{"compound": "Mo4SeF16", "space_group": "P-1", "method": "r²SCAN+U+rVV10", "mean atomic volume [Å³/atom]": 14.3}
{"compound": "Ni4InSb", "space_group": "Cmcm", "method": "DFT-r2SCAN", "mean atomic volume [Å³/atom]": 14.0}
{"compound": "Mo3N4", "space_group": "P321", "method": "DFT-r2SCAN", "mean atomic volume [Å³/atom]": 10.6}
{"compound": "Ra2Cu2AmNbO8", "space_group": "P4/mmm", "method": "DFT-r2SCAN", "mean atomic volume [Å³/atom]": 13.9}
{"compound": "HfTa2SiC4", "space_group": "R3m", "method": "SevenNet-l3i5 (machine-learned potential)", "mean atomic volume [Å³/atom]": 11.0}
{"compound": "Rb3NbO4", "space_group": "Pnma", "system": "no spin", "method": "r²SCAN+U", "mean atomic volume [Å³/atom]": 21.7}
{"compound": "Y3GaAl2N6", "space_group": "P3m1", "method": "M06-SX", "mean atomic volume [Å³/atom]": 14.3}
{"compound": "Ta2PdTe5", "space_group": "Cmcm", "method": "r²SCAN+rVV10", "mean atomic volume [Å³/atom]": 27.6}
{"compound": "Y3CuO6", "space_group": "P-1", "method": "r²SCAN+U", "mean atomic volume [Å³/atom]": 12.9}
{"compound": "VAg", "space_group": "P4/nmm", "system": "at 16 GPa", "method": "HSE12s", "mean atomic volume [Å³/atom]": 14.1}
{"compound": "K4Ce3ThS8", "space_group": "R-3m", "method": "r²SCAN+rVV10", "mean atomic volume [Å³/atom]": 27.7}
{"compound": "Sr2Pt4GeAs3", "space_group": "P-4m2", "method": "DFT-r2SCAN", "mean atomic volume [Å³/atom]": 19.9}
{"compound": "Al2TaC2", "space_group": "Immm", "method": "DFT-PBEsol", "mean atomic volume [Å³/atom]": 11.8}
{"compound": "AlB2-type ThAl2", "method": "DFT-r2SCAN", "mean atomic volume [Å³/atom]": 23.4, "expt.": "volume = 23.13 Å³/atom (diffraction)"}
{"compound": "cubic perovskite TlMnCl3", "space_group": "Pm-3m", "method": "vdW-DF-cx", "mean atomic volume [Å³/atom]": 24.1}
{"compound": "cubic Ti2C", "method": "DFT-PBEsol", "mean atomic volume [Å³/atom]": 13.0}
{"compound": "kagome Fe3Sn2", "method": "revPBE+D3", "mean atomic volume [Å³/atom]": 15.4}
{"compound": "BiTlF6", "space_group": "R-3", "method": "DFT-PBEsol", "mean atomic volume [Å³/atom]": 19.4}
{"compound": "Fe2Si8As3P5", "space_group": "P1", "system": "P1 order with 53% unlike pairs", "method": "DFT-HSE06", "mean atomic volume [Å³/atom]": 16.5}
{"compound": "Fe0.75Cr0.25", "space_group": "Im-3m", "system": "random solid solution", "method": "DFT-r2SCAN", "remark": "One of its two starts of the spins gave no result, and may have been far lower, so its energies are only upper limits", "mean atomic volume [Å³/atom]": 11.9}
{"compound": "C12H18S6", "space_group": "R-3", "method": "r²SCAN+rVV10", "mean atomic volume [Å³/atom]": 10.4, "expt.": "volume = 10.79 Å³/atom (120 K, diffraction)"}
{"compound": "Y8Cu7MgO20", "space_group": "P1", "method": "DFT-r2SCAN", "mean atomic volume [Å³/atom]": 13.1}
{"compound": "MoP", "space_group": "P-6m2", "system": "+1% biaxial strain in the (11-20) plane", "method": "PET-MAD-S 1.6 (machine-learned potential)", "mean atomic volume [Å³/atom]": 14.6, "expt.": "unstrained MoP (P-6m2): volume = 14.35 Å³/atom (diffraction)"}
{"compound": "ScGaS2", "space_group": "P6_3/mmc", "method": "DFT-r2SCAN", "mean atomic volume [Å³/atom]": 21.0}
{"compound": "Cs2PuI2Cl4", "space_group": "I4/mmm", "method": "r²SCAN+rVV10", "mean atomic volume [Å³/atom]": 36.7}
{"compound": "CaRuCuGe2", "space_group": "I-4m2", "method": "DFT-r2SCAN", "mean atomic volume [Å³/atom]": 17.6}
{"compound": "Cs2Ca4SiAs2", "space_group": "P-3m1", "method": "DFT-r2SCAN", "mean atomic volume [Å³/atom]": 36.8}
{"compound": "VSbS4", "space_group": "C2/m", "method": "r²SCAN+rVV10", "mean atomic volume [Å³/atom]": 21.1}
{"compound": "BaSrZnIn", "space_group": "F-43m", "method": "DFT-r2SCAN", "mean atomic volume [Å³/atom]": 34.3}
{"compound": "Ga4In3P5As2", "space_group": "R3m", "system": "-3% biaxial strain in the (0001) plane", "method": "PET-MAD-S 1.6 (machine-learned potential)", "mean atomic volume [Å³/atom]": 22.2}
{"compound": "zinc-blende TiN", "method": "SCAN+rVV10", "mean atomic volume [Å³/atom]": 12.0, "expt.": "TiN (Fm-3m): volume = 9.51 Å³/atom (diffraction)"}
{"compound": "NiPtSe2Br2", "space_group": "P-3m1", "method": "r²SCAN+rVV10", "mean atomic volume [Å³/atom]": 23.0}